Calculated properties

crystal, space group, system, theory, remark, result, expt.
YRuP, P-62m, -, DFT (r2SCAN), -, unscreened plasma frequency 3.97 eV; Fermi-surface rms average of v_F 6.15 ×10⁵ m/s; resistivity–mean free path product (ρλ) 19.8 ×10⁻¹⁶ Ω m²; plasma frequency along the direction where it is lowest 1.25 eV; highest plasma frequency ω_p in any direction 6.64 eV; ρλ product along the best axis 7.29 ×10⁻¹⁶ Ω m², -
Ca2Pd3Ga4Sn, P-4m2, -, DFT (r2SCAN), -, V_zz(Ca) 1.62 ×10²¹ V/m²; η_Q(Ca) 0.23; magnitude of the Ca quadrupole coupling constant 1.60 MHz; highest zero-field quadrupole resonance frequency of the Ca nuclei 0.340 MHz; V_zz(Sn) -6.84 ×10²¹ V/m²; η_Q(Sn) 0.00, -
NaAlGeSe4, I-4, -, hybrid DFT (HSE06), -, computed min. direct gap 3.14 eV; computed band gap in the presence of spin-orbit coupling 2.91 eV, -
RbLiSb2Cl8, P-1, -, r2SCAN+rVV10, -, band center ε_3p − E_VBM of occupied Cl states -1.92 eV, -
Y6P5As(010) surface, C2/m, 11.9 Å thick film, DFT (r2SCAN), -, vacuum work function 3.76 eV, -
"hydrogenated amorphous silicon, with 10% H", -, "missing H atom, site-to-site average", DFT (r2SCAN), the same calculation in HSE06 failed its lab check in oxides; a learned potential made the glass, (+/0) donor level above the valence band 0.27 eV; (0/−) acceptor level above the valence band 0.54 eV; (+/−) transition level above the valence band 0.40 eV, -
CaSe, P63/mmc, -, DFT (r2SCAN), -, atomic volume 26.5 Å³/atom, -
m-LaNbO4, -, "O 1s level, reference: IrO2, in space group 136", DFT (r2SCAN), -, binding energy below the valence band edge 527.66 eV; shift in binding energy -2.34 eV; core-level shift in the initial-state approximation -3.66 eV; screening contribution to the core-level shift 1.33 eV, -
Pb2Ge2S3Se, R-3m, on the lattice of Pb2Sn2S3Se, hybrid DFT (HSE06), -, "computed direct gap E_g,dir 0.866 eV", -
HfZrMo2Si2, I4mm, -, DFT (PBEsol), -, atomic volume 16.6 Å³/atom, -
Cu2HgSnTe2S2, Fmm2, n-type conduction, r2SCAN + SOC, "The undoped crystal's own electrons and holes change the coefficient by 10 μV/K or more up to 10¹⁹ per cm³ at 300 K, up to 10²⁰ at 600 K and up to 10²⁰ at 900 K, and the second set's often at heavier doping and lower temperature too. Those values, of which some even have their sign reversed, hang on the overlap, and on giving electrons and holes the same relaxation time. r2SCAN can close a real gap. HSE06 gives these bands a gap of 0.23 eV", Seebeck coefficient at 300 K and a carrier concentration of 1e+18 cm⁻³ 5 uV/K; Seebeck coefficient at 300 K and a carrier concentration of 1e+19 cm⁻³ -1 uV/K; Seebeck coefficient at 300 K and a carrier concentration of 1e+20 cm⁻³ -43 uV/K, -
V2Pt2Se7Te, P3m1, spins alternating (10-10) planes, r2SCAN+D3(BJ), -, average DOS within approximately ±0.4 eV of the Fermi level 0.421 states/eV per atom; max. atomic spin moment m_s 1.478 Bohr magnetons; ΔE with respect to the FM-initialized state 29.81 meV per V atom, -
SrAuZn2Ga, I4mm, -, DFT (r2SCAN), -, K_0 68 GPa, -
CeMnIrO6, P-31c, -, hybrid DFT (HSE06), -, magnitude of the largest Mn magnetic moment within atomic spheres 4.08 Bohr magnetons; magnitude of the largest Ir magnetic moment within atomic spheres 1.03 Bohr magnetons; magnitude of the largest O magnetic moment within atomic spheres 0.18 Bohr magnetons, -
AgNCO, P21/m, -1.5% uniaxial strain along [100], rVV10, -, strain energy 0.279 meV per atom; uniaxial tensile stress (negative in compression) -0.412 GPa, -
BaInGe, P63/mmc, -, DFT (r2SCAN), -, atomic volume 31.6 Å³/atom, -
La2NiN, Cmcm, -, DFT (r2SCAN), -, ΔH_f -0.89 eV/atom, -
NiIrTeO6, P-31c, at T = 600 K, r2SCAN+U, -, cutoff frequency for 50% of the phonon heat transport in 100 nm grains 81 cm⁻¹; cutoff frequency for 90% of the phonon heat transport in 100 nm grains 235 cm⁻¹, -
NaClF2(10-10) surface, R-3m, 5.4 Å thick film, DFT (LDA), -, surface energy per unit area 0.47 J m⁻², -
LaSc3Cu8, P3m1, -, DFT (r2SCAN), -, imaginary part of the dielectric constant due to interband transitions at 3 eV 12; imaginary part of the dielectric constant due to interband transitions at 5 eV 7.1, -
RbGaSb4, Pnma, temperature: 300, r2SCAN+rVV10, -, "maximum directional lattice thermal conductivity at 300 K from the Boltzmann transport equation with r2SCAN 3.48 W/m·K; average lattice thermal conductivity κ_L at 300 K without isotope scattering (Boltzmann transport equation, r2SCAN) 1.72 W/m·K; four-phonon (4ph) share of scattering among the phonons responsible for heat transport at 300 K from the Peierls–Boltzmann equation in r2SCAN 14.1 %; Λ_50 at 300 K (phonon BTE, r2SCAN) 19.6 nm; aa component of the lattice thermal conductivity tensor at 300 K (BTE with r2SCAN force constants) 0.85 W/m·K; lattice thermal cond. κ_latt ∥ b (T = 300 K, r2SCAN, Boltzmann eq.) 3.48 W/m·K", -
Ca2Ni4SiP3, P4mm, -, DFT (r2SCAN), -, 3d-projected local density of states at the Fermi level per eV per calcium atom 0.30; 3d-projected local density of states at the Fermi level per eV per nickel atom 0.68; 3p-projected local density of states at the Fermi level per eV per silicon atom 0.34; 3p-projected local density of states at the Fermi level per eV per phosphorus atom 0.32, -
Al7PAs6, R3m, "(0001) biaxial strain, ε = +1%", DFT (r2SCAN), -, ε_zz (z normal to the (0001) plane) -0.458 %, -
D024 TiNi3, -, -, DFT (r2SCAN), -, perceptual lightness L* 86; a* coordinate in CIELAB color space -1; b* value -1; CIELAB chroma C* 2, -
SrCu3Sb2, C2/m, -, DFT (r2SCAN), -, 4d-projected local density of states at the Fermi level per eV per strontium atom 0.17; 3d-projected local density of states at the Fermi level per eV per copper atom 0.096; 5s-projected local density of states at the Fermi level per eV per antimony atom 0.026; 5p-projected local density of states at the Fermi level per eV per antimony atom 0.39, -
Sr2UVS6, P-1, -, DFT (r2SCAN), -, width of the fully spin-polarized energy window below the VBM 0.61 eV; spin splitting between the conduction band edges 0.92 eV, -
amorphous Si95Ti5 oxide, -, -, r2SCAN+rVV10, a learned potential made the glass, mass per unit volume 2.240 g/cm3; elastic modulus 67.0 GPa; mean coordination of the cations 4.03; bond length (mean) 1.632 angstrom; formation energy per atom (E_form) -2.99 eV/atom, -
ZnIrTeO6, P-31c, -, DFT (r2SCAN), -, bulk-to-shear modulus ratio 2.37; longitudinal wave velocity 5.39 km s⁻¹; transverse sound velocity 2.80 km s⁻¹; Debye sound velocity v_D 3.13 km s⁻¹; θ_D 416 K; glass limit of κ_lat 1.2 W/m·K, -
TaFeRhPt, Pmmm, -, DFT (r2SCAN), -, logarithmic volume derivative of the magnetic moment 1.21; inverse volume compressibility 246 GPa, -
Hf3S, Cmcm, interstitial He, DFT (r2SCAN), in a cell of 24 atoms, binding energy E_b of one inserted He atom -2.75 eV; ΔV_rel(He_i) 13.7 Å³, -
delafossite ScCuO2, R-3m, "(0001) biaxial strain, ε = +3%", AM05, -, "computed direct gap E_g,dir 2.326 eV", "unstrained ScCuO2 (3-layer polytype, R-3m): optical gap 3.88 eV (powder, UV-vis absorption spectra)"
SrAg2In2, Pnma, -, DFT (r2SCAN), -, unscreened plasma frequency 3.71 eV; Fermi-surface rms average of v_F 5.18 ×10⁵ m/s; resistivity–mean free path product (ρλ) 20.5 ×10⁻¹⁶ Ω m²; plasma frequency along the direction where it is lowest 2.94 eV; highest plasma frequency ω_p in any direction 4.53 eV; ρλ product along the best axis 14.3 ×10⁻¹⁶ Ω m², -